DFT results

K3NO4 (Pnma) / self-consistent phonons (a learned potential corrected by r2SCAN, on DFT's structure as the potential relaxed it when warm) / SCPH phonon free energy at 300 K using a machine-learned potential corrected to r2SCAN: 30.5 meV/atom / equilibrium volume at 300 K (SCPH, r2SCAN-corrected MLIP): 15.70 Å³/atom / SCPH anharmonicity parameter σ at T = 300 K with an interatomic potential corrected to the r2SCAN level: 0.258; vs expt.: volume = 15.38 Å³/atom (diffraction)